Calculated properties

According to GGA-PBEsol, cubic LiCa4B3N6 (space group Im-3m) has a wavenumber of the lowest-lying optical phonon at the Brillouin zone centre (negative if imaginary) of 137.8 cm⁻¹.
At the AM05 level, rhombohedral VMoO2 (space group R-3m) shows a wavenumber of the lowest-lying optical phonon at the Brillouin zone centre (negative if imaginary) of 140.5 cm⁻¹.
According to PET-OMAD-S (machine-learned potential), hexagonal RbBeP (space group P63/mmc) has a wavenumber of the lowest-lying optical phonon at the Brillouin zone centre (negative if imaginary) of 60.52 cm⁻¹, a lattice thermal conductivity (κxx + κyy + κzz)/3 at room temperature of 11.74 W/m-K, a basal-plane (⊥ c) lattice thermal conductivity at room temperature of 15.64 W/m-K, a lattice thermal conductivity in the c direction at room temperature of 3.949 W/m-K and a direction-averaged lattice contribution to the thermal conductivity at room temperature with every element isotopically pure of 11.78 W/m-K.
According to PET-MAD-S 1.6 (machine-learned potential), AlB2-type vanadium diboride (space group P6/mmm) has a wavenumber of the lowest-lying optical phonon at the Brillouin zone centre (negative if imaginary) of 461.6 cm⁻¹.
At the GGA-PBEsol level, monoclinic BAl2N3 (space group Cc) shows a wavenumber of the lowest-lying optical phonon at the Brillouin zone centre (negative if imaginary) of 244.1 cm⁻¹, a one-third of the trace of the high-frequency dielectric tensor of 4.873 and a long-wavelength index of refraction (isotropic average) of 2.208.
According to PET-MAD-S 1.6 (machine-learned potential), rhombohedral In5Ga2P5As2 (space group R3m) (-0.75% biaxial strain in the (0001) plane) has a wavenumber of the lowest-lying optical phonon at the Brillouin zone centre (negative if imaginary) of 30.21 cm⁻¹.
At the GGA-PBEsol level, BN (space group F-43m) (+2% uniaxial strain along [001]) shows a wavenumber of the lowest-lying optical phonon at the Brillouin zone centre (negative if imaginary) of 1021 cm⁻¹, a one-third of the trace of the high-frequency dielectric tensor of 4.648, a long-wavelength index of refraction (isotropic average) of 2.156 and a ne − no of 0.026. In experiments on unstrained BN (hexagonal layered (hBN), P63/mmc), the size of the birefringence is 0.9 (single crystal, at 250 nm, optically negative, imaging spectroscopic ellipsometry). In experiments on unstrained BN (zincblende, F-43m), the electronic permittivity is 4.5 and the refractive index is 2.117 (nominally at 540-590 nm).
At the GGA-PBEsol level, A15 V3Ir (space group Pm-3n) (+3% uniaxial strain along [001]) shows a wavenumber of the lowest-lying optical phonon at the Brillouin zone centre (negative if imaginary) of 128.9 cm⁻¹.
At the PET-MAD-S 1.6+D3(BJ) (machine-learned potential) level, tetragonal Rb2AuH5 (space group I4mm) (+3.6% biaxial strain in the (001) plane, other dimensions held) shows a wavenumber of the lowest-lying optical phonon at the Brillouin zone centre (negative if imaginary) of 69.65 cm⁻¹.
At the rVV10 level, monoclinic GaSb3SeTe5 (space group Pm) shows a wavenumber of the lowest-lying optical phonon at the Brillouin zone centre (negative if imaginary) of 22.75 cm⁻¹.
According to MACE-MPA-0 (machine-learned potential), orthorhombic SrZnGa2 (space group Cmcm) has a wavenumber of the lowest-lying optical phonon at the Brillouin zone centre (negative if imaginary) of 60.51 cm⁻¹.
According to r2SCAN meta-GGA, Cr3Si-type V3Pt (-1.5% uniaxial strain along [110]) has a wavenumber of the lowest-lying optical phonon at the Brillouin zone centre (negative if imaginary) of 90.28 cm⁻¹.
According to r2SCAN meta-GGA, trigonal ordered Ga0.25Al0.75N (space group P3m1) (+1.2% uniaxial strain along [0001]) has a wavenumber of the lowest-lying optical phonon at the Brillouin zone centre (negative if imaginary) of 128.1 cm⁻¹, a lattice thermal conductivity (κxx + κyy + κzz)/3 at room temperature of 156.5 W/m-K, a basal-plane (⊥ c) lattice thermal conductivity at room temperature of 191.7 W/m-K, a lattice thermal conductivity in the c direction at room temperature of 86.28 W/m-K and a direction-averaged lattice contribution to the thermal conductivity at room temperature with every element isotopically pure of 162.5 W/m-K.
According to r²SCAN+D4, Rh2O3(II)-type indium(III) oxide (-0.75% uniaxial strain along [010]) has a wavenumber of the lowest-lying optical phonon at the Brillouin zone centre (negative if imaginary) of 95.47 cm⁻¹, a one-third of the trace of the high-frequency dielectric tensor of 4.635 and a long-wavelength index of refraction (isotropic average) of 2.153. Experiment gives unstrained In2O3 (Ia-3) an electronic permittivity of 4.08 (single crystal) and a refractive index of 2.0778 (at 643.8 nm, minimum-deviation prism).
According to PET-OMAD-S (machine-learned potential), cubic ZnIr2S4 (space group Fd-3m) has a wavenumber of the lowest-lying optical phonon at the Brillouin zone centre (negative if imaginary) of 102.2 cm⁻¹, a lattice thermal conductivity (κxx + κyy + κzz)/3 at room temperature of 29.85 W/m-K and a direction-averaged lattice contribution to the thermal conductivity at room temperature with every element isotopically pure of 30.92 W/m-K.
According to DFT-LDA, trigonal InAl3N2As2 (space group P3m1) has a wavenumber of the lowest-lying optical phonon at the Brillouin zone centre (negative if imaginary) of 53.67 cm⁻¹.
According to rVV10, rhombohedral ordered Zr0.75Ti0.25S2 (space group R-3m) (at 8 GPa) has a wavenumber of the lowest-lying optical phonon at the Brillouin zone centre (negative if imaginary) of 42.51 cm⁻¹.
At the PET-MAD-S 1.6 (machine-learned potential) level, monoclinic CsRbAuF6 (space group Cm) (+1% biaxial strain in the (010) plane) shows a wavenumber of the lowest-lying optical phonon at the Brillouin zone centre (negative if imaginary) of 62.41 cm⁻¹.
At the HSE06 hybrid DFT level, CoPt3 (space group Pm-3m) (-1.5% biaxial strain in the (001) plane) shows a wavenumber of the lowest-lying optical phonon at the Brillouin zone centre (negative if imaginary) of 110.0 cm⁻¹.
At the r2SCAN meta-GGA level, orthorhombic CaAg (space group Cmcm) shows a wavenumber of the lowest-lying optical phonon at the Brillouin zone centre (negative if imaginary) of 76.90 cm⁻¹.
According to r2SCAN meta-GGA, trigonal KLaSrF6 (space group P3) (remark: doubtful) has a wavenumber of the lowest-lying optical phonon at the Brillouin zone centre (negative if imaginary) of 33.34 cm⁻¹, a one-third of the trace of the high-frequency dielectric tensor of 2.358, a long-wavelength index of refraction (isotropic average) of 1.536 and a ne − no of 0.021.
At the GGA-PBEsol level, orthorhombic magnesium orthostannate (Mg2SnO4) (space group Imma) shows a wavenumber of the lowest-lying optical phonon at the Brillouin zone centre (negative if imaginary) of 108.8 cm⁻¹.
According to GGA-PBEsol, tetragonal SrZn2SnGe (space group I4mm) has a wavenumber of the lowest-lying optical phonon at the Brillouin zone centre (negative if imaginary) of -54.04 cm⁻¹.
According to N12, Ta2Pd (space group I4/mmm) has a wavenumber of the lowest-lying optical phonon at the Brillouin zone centre (negative if imaginary) of 103.3 cm⁻¹.
According to r2SCAN meta-GGA, stannite-type copper magnesium tin selenide has a wavenumber of the lowest-lying optical phonon at the Brillouin zone centre (negative if imaginary) of 57.20 cm⁻¹.
At the HSE06 hybrid DFT level, tetragonal CdIn2SiN4 (space group I-42m) (at 10 GPa) shows a wavenumber of the lowest-lying optical phonon at the Brillouin zone centre (negative if imaginary) of 125.7 cm⁻¹.
At the r²SCAN+D3(BJ) level, ZrSnSSe3 (space group P3m1) (at 1.5 GPa) shows a wavenumber of the lowest-lying optical phonon at the Brillouin zone centre (negative if imaginary) of 29.08 cm⁻¹.
According to PET-MAD-S 1.6+D3(BJ) (machine-learned potential), trigonal Ga4Al4TeSe7 (space group P3m1) (-2% uniaxial strain along [11-20]) has a wavenumber of the lowest-lying optical phonon at the Brillouin zone centre (negative if imaginary) of 11.98 cm⁻¹.
At the GGA-PBEsol level, Ca2BaTe3 (space group P-3m1) shows a wavenumber of the lowest-lying optical phonon at the Brillouin zone centre (negative if imaginary) of 62.78 cm⁻¹, a lattice thermal conductivity (κxx + κyy + κzz)/3 at room temperature of 3.685 W/m-K, a basal-plane (⊥ c) lattice thermal conductivity at room temperature of 3.595 W/m-K, a lattice thermal conductivity in the c direction at room temperature of 3.865 W/m-K, a direction-averaged lattice contribution to the thermal conductivity at room temperature with every element isotopically pure of 3.773 W/m-K and a one-third of the trace of the high-frequency dielectric tensor of 6.799.
According to PET-MAD-S 1.6 (machine-learned potential), Rb3NaAu2P2 (space group Pm) has a wavenumber of the lowest-lying optical phonon at the Brillouin zone centre (negative if imaginary) of 36.92 cm⁻¹.
At the HSE06 hybrid DFT level, monoclinic Ag2Te2Se (space group C2/m) shows a wavenumber of the lowest-lying optical phonon at the Brillouin zone centre (negative if imaginary) of 36.81 cm⁻¹.
According to HSE06 hybrid DFT, tetragonal NiAuSn4 (space group P4/mmm) has a wavenumber of the lowest-lying optical phonon at the Brillouin zone centre (negative if imaginary) of 48.91 cm⁻¹.